First-principles data

rVV10 predicts that In2Ga2S3Se (Cm) (+3% biaxial strain in the (100) plane, other dimensions held) has a lowest optical phonon at the zone centre (negative if imaginary) of 50.16 cm⁻¹. GGA-PBEsol gives monoclinic Cs2ScAlTe4 (C2) (under biaxial strain of +1% in the (001) plane) a volume of 42 Å³/atom. HSE06 hybrid DFT predicts that monoclinic Hf2TiNi2Pd2As4 (Pm) has a calculated band gap with spin-orbit coupling of 0.00 eV. GGA-PBEsol predicts that Rb2BaPtO4 (I-4m2) has a bulk modulus of 58 GPa. GGA-PBEsol gives cubic NiS (Fm-3m) a volume of 13 Å³/atom. In the lab, NiS (R3m) shows a volume of 14.02 Å³/atom (diffraction). PBE0 predicts that cubic Ba2CrSbO6 (Fm-3m) (under biaxial strain of +1.5% in the (111) plane) has a largest spin moment on one atom of 2.639 μB, an energy relative to the unstrained cell of 6.422 meV/atom and a mean in-plane stress, positive in tension of 5.163 GPa. r2SCAN+rVV10 gives rhombohedral BiAs3 (R-3m) a shear modulus of 17.1 GPa, a Young's modulus of 45.0 GPa, a Poisson ratio of 0.32, a density of 6.87 g/cm³, a hydrostatic bulk modulus of 34.7 GPa and a universal anisotropy index of 4.4. r2SCAN meta-GGA predicts that monoclinic Ca2C2H (C2/c) has an absorption of a small sphere in water (400 to 700 nm) of 15 μm²/μm³ and an absorption of a small sphere in water (700 to 1350 nm) of 20 μm²/μm³. r2SCAN meta-GGA predicts that tetragonal La2Rh2AsPO2 (P4mm) has an absorption of a small sphere in water (400 to 700 nm) of 12 μm²/μm³ and an absorption of a small sphere in water (700 to 1350 nm) of 9.1 μm²/μm³. r2SCAN+U gives Li4Cr3Nb2V3O16 (Cm) a nearest neighbours (Li–O) of 1.78 Å, a nearest neighbours (V–O) of 1.93 Å, a nearest neighbours (Nb–O) of 1.94 Å and a nearest neighbours (Cr–O) of 1.95 Å. HSE06 hybrid DFT gives the (100) facet of stannite CuZn2InS4 (10.8 Å thick) a calculated smallest direct gap of 2.489 eV. r2SCAN meta-GGA predicts that Al on the Sn site in tetragonal MgAg2Sn (P4/mmm) (1 out of 8) has a density of states within about 0.4 eV of the Fermi level of 0.279 states/eV per atom.